First-principles data

Task: estimate the r2SCANh result for Sn4Cd8Ge4SbP15 in P1.
Answer: magnetization M 0.0 μ_B/atom

Q: What does DFT-r2SCAN give for Pt2EuLa in Amm2?
A: The density of electronic states at εF is 0.72 per eV per atom.

Q: What does r2SCAN+U give for FeTi3(PO4)6 in R3?
A: The depth of the other spin channel's band edge below the valence band maximum is 0.16 eV and the absolute difference between majority- and minority-spin CBM energies is 3.32 eV.

Task: estimate the r2SCAN+rVV10 result for HgYCsSe3 in Cmcm.
Answer: atomic volume 31 A^3/atom
Measurements on it find a volume of 30.65 Å³/atom (153 K, diffraction).

Task: estimate the r2SCAN+U and HSE06 result for MgV4O8 in Pm.
Answer: maximum TSM electromechanical coupling k² 3.4 %, maximum e31,f of a clamped film 1.42 C/m2 and highest figure of merit for piezoelectric energy harvesting 8.7 GPa

Task: estimate the r2SCAN+U result for Fr2CrCl5·4H2O in C2/c.
Answer: calculated direct band gap 3.41 eV and calculated Eg (with SOC) 3.36 eV

Q: What does r2SCAN with HSE06 band edges give for interstitial H in Ca3AsN in Pnma?
A: The (+/-) CTL above the VBM is 1.25 eV and the (+/-) CTL below the CBM is 0.46 eV.

Task: estimate the r2SCAN+rVV10 result for GeAs2-type SiP2.
Answer: hole density-of-states effective mass 1.4 mₑ, Nv at 300 K 4e+19 cm⁻³ and energy separation between the two highest valence bands 0.00 eV

Task: estimate the AMSET without the carriers' screening of phonons (r2SCAN's bands fitted to HSE06's, with spin-orbit coupling) result for HgCd7S16 in R-3 (temperature: 900, bands: hse06, carriers: electrons, doping: 19).
Answer: S (AMSET, ne = 10¹⁹ cm⁻³, T = 900 K) -464 μV/K, maximum n-type power factor at 900 K (AMSET) 2.6 μW/(cm K²), (S²σ)_max along the best-performing axis (n-type, T = 900 K, AMSET) 2.8 μW/(cm K²), best-to-worst-axis S²σ ratio at 900 K from AMSET, at the electron concentration that maximizes the best-axis S²σ 1.2 and ZT at optimal n-type doping (T = 900 K, assumed κL) 0.21

Q: What does DFT-r2SCAN give for KNa2BN2 in I4/mmm?
A: The average vibrational frequency of the potassium atoms is 109 cm-1, the average vibrational frequency of the sodium atoms is 207 cm-1, the average vibrational frequency of the boron atoms is 773 cm-1 and the average vibrational frequency of the nitrogen atoms is 464 cm-1.

Task: estimate the r2SCAN+U result for Cd2CuRb3F9 in C2/m.
Answer: magnetization M 0.0 μ_B/atom

Task: estimate the PET-MAD-S 1.6 (machine-learned potential) result for Sn2YCd in P4/mmm.
Answer: bulk elastic modulus 57 GPa

Task: estimate the SevenNet-0 (machine-learned potential) result for SrBaAs2 in P-6m2.
Answer: lowest Γ-point phonon frequency excluding acoustic modes (imaginary reported as negative) 74.71 cm-1

Q: What does DFT-HSE06 give for PbAu2Ca3 in P4/mmm?
A: The calculated Eg is 0.0 eV.

Task: estimate the DFT-PBE result for orthorhombic perovskite ScLaO3.
Answer: unit cell dimension a 5.835 Å, lattice parameter b 8.145 Å and c-axis lattice parameter 5.698 Å
As measured, ScLaO3 (Pnma) has a = 5.794, b = 8.095, c = 5.678 Å (295 K, on the paper's own axes).

Q: What does Meep, on r2SCAN with the gap of HSE06 give for Cs2In2(Te4O10)(TeO3)2 in P-1?
A: The flat-lens zone efficiency η under 532 nm illumination is 23.3 %.